Computed values

[DFT (LDA)] 3R-AgInO2, under uniaxial strain of -1.2% in the [1-100] direction: atomic volume = 14 Å³/atom; vs lab value: unstrained AgInO2 (R-3m): volume 14.63 Å³/atom (diffraction)
[r²SCAN+rVV10] tetragonal Cd4SSe2Te (space group I-42m, No. 121): volumetric mass density = 5.51 g/cm³, energy above the lowest-energy combination of other phases = 11 meV per atom, cohesive energy = 2.72 eV atom⁻¹